The measured ionization energy of rhodium is 720 kJ/mol.

For palladium, the ionization energy is 804 kJ/mol.